First-principles data

Q: What does GGA-PBEsol give for RbTaF3 (Pm-3m) (-1.5% biaxial strain in the (001) plane) (remark: without LO-TO splitting)?
A: The maximum zone-center phonon frequency (no LO-TO splitting) is 475 1/cm.

Task: estimate the r²SCAN result for Au1 Hf2 Zn2 (#127).
Answer: principal component of the electric field gradient at the hafnium site -21.5 ×10²¹ V/m², EFG asymmetry parameter η at the Hf site 0.18, modulus of the hafnium nuclear quadrupole coupling e²Qq/h 1748 MHz, highest nuclear quadrupole resonance frequency of hafnium 373 MHz, principal component of the electric field gradient at the zinc site -2.26 ×10²¹ V/m² and EFG asymmetry parameter η at the Zn site 0.60

Task: estimate the r2SCAN+rVV10 result for C₂₆H₃₀Cu₂N₄O₁₀ (#2).
Answer: elastic stiffness C45 -2.6 GPa, elastic stiffness C46 -3.8 GPa and elastic stiffness C56 6.3 GPa

Q: What does r2SCAN+SOC give for negative charge carriers (e⁻) in Cd1 O3 Pb1 (#62) (remark: The undoped crystal's own electrons and holes change the coefficient by 10 μV/K or more up to 10¹⁸ per cm³ at 300 K, up to 10¹⁹ at 600 K and up to 10¹⁹ at 900 K, and the second set's often at heavier doping and lower temperature too. Those values hang on the gap, and on giving electrons and holes the same relaxation time. r2SCAN usually makes a gap too narrow)?
A: The (PF/τ)_max (600 K) is 3.5 ×10¹⁰ W/(m K² s) and the (PF/τ)_max (900 K) is 6.2 ×10¹⁰ W/(m K² s).

Task: estimate the r2SCAN+rVV10 result for AlB2-type YSi₂ (101̄0)/cubic ZnS (110).
Answer: smallest cross-interface atomic separation 2.48 Å and dipole potential step across the interface -0.583 eV

Q: What does WC give for Mg1 Na1 Rb1 Te2 (#119)?
A: The calculated minimum vertical band gap is 1.859 eV.

Task: estimate the r2SCAN+U result for Ca1 F5 Mo1 (#15).
Answer: vibrational free energy at 50 K 48 meV atom⁻¹, vibrational free energy at 100 K 45 meV atom⁻¹, vibrational free energy at 200 K 31 meV atom⁻¹, vibrational free energy at 298 K 8 meV atom⁻¹, vibrational free energy at 600 K -102 meV atom⁻¹ and vibrational free energy at 1000 K -305 meV atom⁻¹

Task: estimate the r2SCAN+SOC result for C₁₅H₁₅F₂N₃O₄S (#2).
Answer: energy separation of the spin-split valence bands 0.00 meV, coefficient α of the SOC-induced valence-band spin splitting 0.00 eV Å, CB spin splitting 0.00 meV and coefficient α of the linear-in-k spin splitting in the conduction band 0.00 eV Å

Q: What does r²SCAN give for Si3 Y3 Zn2 (#63)?
A: The ħω_p (intraband, unscreened) is 2.76 eV, the minimum unscreened ħω_p over polarizations is 2.42 eV, the lowest volume plasmon energy Ep is 14.94 eV, the solar absorptance of an opaque sample is 50 %, the visible light transmittance of a 10 nm film is 27 % and the spectral width of the hyperbolic regime is 0.00 eV.

Task: estimate the DD-RSH-CAM result for Cᵢ in cubic scandium oxide (remark: further charges may be stable).
Answer: (+4/+2) level relative to the valence band maximum 3.59 eV, (+4/+2) level's depth below the conduction band minimum 3.70 eV, (+2/+1) level relative to the valence band maximum 4.18 eV, (+2/+1) level's depth below the conduction band minimum 3.10 eV, (+1/0) level relative to the valence band maximum 4.83 eV and (+1/0) level's depth below the conduction band minimum 2.46 eV

Task: estimate the r2SCAN+rVV10 result for GeSe2 (P42/nmc).
Answer: modulus of rigidity (G) 16 GPa and E 40 GPa
Experimentally, GeSe2 (amorphous) has a shear modulus of 11 GPa and a Young's modulus of 27.5 GPa.

Task: estimate the r2SCAN+rVV10 result for BaIn2Se2S2 (Cccm).
Answer: hull distance 13 meV atom⁻¹, cohesive energy Ec 4.00 eV/atom and mass density 4.73 g/cm³

Q: What does GGA-PBEsol give for cubic Laves phase EuRh₂?
A: The electron-phonon mass enhancement parameter λ of minority-spin carriers is 0.31 and the transport EPC parameter in the minority spin channel is 0.33.

Task: estimate the r2SCAN with HSE06 band edges result for Ga_Si in 3C-silicon carbide (remark: further charges may be stable).
Answer: unpaired-electron count n_unp at a net charge of 0 1 and unpaired-electron count n_unp at a net charge of -1 0.00

Task: estimate the r²SCAN result for Nb2FeSi2 (C2/m).
Answer: Nb 4d projected DOS at the Fermi level (states/eV per Nb atom) 0.68, Fe 3d projected DOS at the Fermi level (states/eV per Fe atom) 0.87 and Si 3p projected DOS at the Fermi level (states/eV per Si atom) 0.072

Q: What does HSE give for Cr1 La1 O6 Pu1 (#163)?
A: The calculated minimum vertical gap between the valence and conduction bands is 2.00 eV.

Q: What does r2SCAN+rVV10 give for orthorhombic Ir₂Si (010)/γ-Sr₂GeSe₄ (100) (remark: this method failed a lab check: work of separation)?
A: The separation work is 1.00 J m⁻².

Task: estimate the PBEsol+D3(BJ) result for Cd1 Mg1 P2 Sb2 Si2 (#5).
Answer: volume 24.0 Å³/atom

Q: What does r²SCAN give for tetragonal SiS2 (I-42d) (remark: without LO-TO splitting)?
A: The maximum zone-center phonon frequency (no LO-TO splitting) is 546 1/cm.
As measured, SiS2 (bulk chain structure of edge-sharing tetrahedra, Ibam) has a highest zone-centre phonon of 630 cm⁻¹ (Raman).

Task: estimate the HSE result for O5 Tb2 Ti1 (#62) (remark: 4f levels left out).
Answer: calculated minimum vertical gap between the valence and conduction bands 5.28 eV

Q: What does r2SCAN+rVV10 give for gallium(III) sulfide (#109)?
A: The electron occupation of the 4s subshell per gallium atom is 1.0, the barycentre of the filled part of the Ga 4s band referenced to the valence band edge Ev is -7.18 eV, the electron occupation of the 4p subshell per gallium atom is 1.7, the electron occupation of the 3p subshell per sulfur atom is 4.5 and the barycentre of the filled part of the S 3p band referenced to the valence band edge Ev is -2.33 eV.

Q: What does r2SCAN+DMFT at 600 K with a fixed double counting give for Ni1 Sb1 V1 (#216) (double counting: fixed, kelvin: 600)?
A: The proportion of states on the magnetic ions at the poorer edge of the DMFT band gap, defined as 0 if the gap is absent or set by a broad band is 0.00 %.

Task: estimate the r²SCAN result for Am1 O5 Te1 (#2).
Answer: Am spin moment magnitude (with SOC) 4.29 μB

Q: What does r2SCAN+U give for Cl9 K3 Li1 Mn2 (#164)?
A: The plasma frequency ωp is 0.91 eV, the vF,rms is 2.47 ×10⁵ m/s, the ρ0λ product is 152 ×10⁻¹⁶ Ω m², the smallest intraband plasma frequency is 0.60 eV, the largest principal value of ωp is 1.03 eV and the ρλ along the most favorable axis is 121 ×10⁻¹⁶ Ω m².